TmPd2Sn (Fm-3m, 16 atoms per cell, powder X-ray diffraction) | measured | unit cell volume 296.5 Å³
PbTiO3 (tetragonal perovskite, P4mm, Z = 1, 298 K) | measured | unit cell volume 63.25 Å³
Zr3SO9 (P-3, 26 atoms per cell, diffraction) | measured | unit cell volume 353.4 Å³
CBr3F (Pnma, Z = 4, 1.5 K, powder neutron diffraction) | measured | unit cell volume 510 Å³
Na3Nd14Ru6O36 (R-3c, hexagonal axes, 354 atoms per cell, 293 K, diffraction) | measured | unit cell volume 4495 Å³
TiAl3 (D0_22, I4/mmm, 8 atoms per cell) | measured | unit cell volume 126.5 Å³
GdFeC2 (Amm2, Z = 2, polycrystal, powder diffraction) | measured | unit cell volume 101.1 Å³
GaSb (cubic, F-43m, Z = 4, single crystal) | measured | unit cell volume 225.9 Å³
MnAs2F12 (I-42d, Z = 4, 293 K) | measured | unit cell volume 870.5 Å³
CaC6 (rhombohedral stage-1 graphite intercalation compound, R-3m, hexagonal axes, Z = 3, hexagonal setting, quoted from earlier structure work) | measured | unit cell volume 220.7 Å³
Nd2O3 (hexagonal, P-3m1, Z = 1, X-ray diffraction) | measured | unit cell volume 76.24 Å³
KC4O6N5H2 (P21/c, 72 atoms per cell, 110 K, diffraction) | measured | unit cell volume 830.9 Å³
La2Co2O5 (brownmillerite, Pnma, 36 atoms per cell, powder, diffraction) | measured | unit cell volume 491.8 Å³
K2SO4 (Pnma, 28 atoms per cell, 200 K, diffraction) | measured | unit cell volume 430.2 Å³
HfIr3B4 (P63/m, 16 atoms per cell) | measured | unit cell volume 172 Å³
AlN (wurtzite, P63mc, Z = 2) | measured | unit cell volume 41.71 Å³
CoSb (NiAs type, P63/mmc, Z = 2) | measured | unit cell volume 67.56 Å³
PrOs4Sb12 (filled skutterudite, Im-3, Z = 2) | measured | unit cell volume 804.8 Å³
BaBPO5 (trigonal, P3121, 24 atoms per cell) | measured | unit cell volume 310.1 Å³
ZnS (wurtzite 2H, P63mc, 4 atoms per cell, synthetic) | measured | unit cell volume 79.11 Å³
MnBe2 (MgZn2 type, P63/mmc, Z = 4) | measured | unit cell volume 107.1 Å³
Nb4SiSb2 (tetragonal V4SiSb2-type, I4/mcm, Z = 4, single crystal, 160 K, single-crystal XRD) | measured | unit cell volume 527.9 Å³
Hf2Au (I4/mmm, Z = 2, X-ray powder diffraction) | measured | unit cell volume 121.1 Å³
GdC2 (CaC2 type, I4/mmm, Z = 2) | measured | unit cell volume 86.77 Å³